First-principles data

According to PBEsol, GaN$_2$Y (P3m1) has an electron effective mass of 0.14 electron masses.
According to HSE06, tetragonal YLiRb2Sb2 (No. 115) has a calculated least direct gap of 2.34 eV.
At the r²SCAN+U level, Ni$_6$O$_{11}$Sb$_2$ (P$\bar{1}$) shows a largest atomic moment of 1.67 μB, a magnetisation of 0.00 T and a lead of parallel spins over the best other order of -45 meV per magnetic atom.
At the PBE level, LiLaAs (P63/mmc) shows a magnetic moment of 0.16 μB per atom.
At the r2SCAN level, HfRhPd2 (P4/mmm) shows a magnetic moment of 0.00 μB per atom.
According to PBE, LuNbO$_4$ (P2/c) has a magnetic moment of 0.00 μB per atom.
According to r²SCAN+rVV10, ZnInSbTe (R3m) has a magnetic moment of 0.00 μB per atom.
According to r²SCAN+D4, O$_5$STi (Cmc2$_1$) has a volume of 13.4 Å³ per atom. Experiment gives O5STi (Pnma) a volume of 12.95 Å³/atom (298 K, diffraction).
At the PET-OMat-S+D3(BJ) (machine-learned potential) level, Ca$_2$IP (R$\bar{3}$m) (-2.4% biaxial strain in the (11-20) plane) shows an energy relative to the unstrained cell of 8.396 meV/atom and a mean in-plane stress, positive in tension of -2.062 GPa.
At the r2SCAN level, Ba$_2$Pt$_4$Si (R3m) shows a formation energy of -0.93 eV per atom.
According to r2SCAN, AgO$_2$Ra (P4/mmm) has an energy to give off O2 of 1.24 eV per molecule and a mass that the first step gives off as O2 of 1.5 %.
At the PBEsol level, B1 MgO (-3.6% biaxial strain in the (111) plane) shows a Poisson's ratio (Hill average) of 0.205, a longitudinal speed of sound in a polycrystal of 10.22 km/s, a transverse speed of sound in a polycrystal of 6.228 km/s and an elastic Debye temperature of 991.4 K. Experiment gives unstrained MgO (Fm-3m) a Poisson's ratio of 0.185 (isotropic average of measured elastic constants) and a Debye temperature of 940 K (from elastic constants, low-temperature limit). Experiment gives unstrained MgO (rock salt, Fm-3m) a longitudinal speed of sound of 9.7 km/s (polycrystal) and a transverse speed of sound of 6.039 km/s (293 K, Hill average of single-crystal constants, resonance).
At the r²SCAN+rVV10 level, the AsGaIZn(0001) surface (P6$_3$/mmc) shows a surface semilocal ionisation energy of 4.01 eV and a surface semilocal electron affinity of 2.95 eV.
According to r2SCAN, ZnTi3Nb2O12 (Cmmm) has a magnetic moment of 0.00 μB per atom.
According to r2SCAN, AlNaS$_6$Si$_2$ (Cc) has a volume of 23.3 Å³ per atom.
At the r2SCAN level, M'-LuO$_4$Ta shows a density of 9.73 g/cm³. Measurements on LuO4Ta (phase not stated) find a density of 9.75 g/cm³.